Simulation summary

According to GGA-PBEsol, TiVMoCo in F-43m, #216 has a bulk modulus of 216 GPa.
At the r2SCAN+rVV10 shifted to the HSE06 gap level, Ag₃NbCl₈ in C222, #21 shows a refractive index at long wavelengths of 2.20, an electronic permittivity of 4.85, a refractive index at 589 nm of 2.72, a birefringence at long wavelengths of 0.215, a birefringence at 589 nm of 0.989 and an onset of direct absorption at 1 per μm of 1.96 eV.
At the MEAM (force field) level, L12 FePt₃ in Pm-3m, #221 (+3% axial strain in the [110] direction) (remark: not the ground state) shows a volume of 14 Å³ per atom. As measured, unstrained FePt3 (Pm-3m) has a volume of 14.42 Å³/atom (diffraction).
According to r2SCAN meta-GGA, Sc₄Rh in I4/m, #87 has a bulk modulus of 69 GPa.
According to r2SCAN+rVV10, NaTlYCl₅ in C2/c, #15 has an energy above hull of 68 meV/atom, a cohesive energy of 3.95 eV/atom, a density of 3.46 g/cm³ and a formation energy with spin-orbit coupling of -2.130 eV/atom.
At the HSE06+SOC level, holes in elpasolite Cs2NaYF6 in Fm-3m (remark: The holes are so heavy that they may hop rather than move in bands, which the calculation assumes) shows a Seebeck coefficient at 300 K (doping 1e+18 per cm³) of 798 μV/K, a Seebeck coefficient at 300 K (doping 1e+19 per cm³) of 600 μV/K, a Seebeck coefficient at 300 K (doping 1e+20 per cm³) of 403 μV/K and a Seebeck coefficient at 300 K (doping 1e+21 per cm³) of 221 μV/K.
At the r2SCAN+rVV10 level, Sm₂PdGeRu₂O₁₂ in P312, #149 shows a shear modulus of 66 GPa and a Young's modulus of 175 GPa.
At the r2SCAN meta-GGA level, Ni₅Si₃ in P6₃/mcm, #193 shows an energy of formation of -0.5 eV per atom.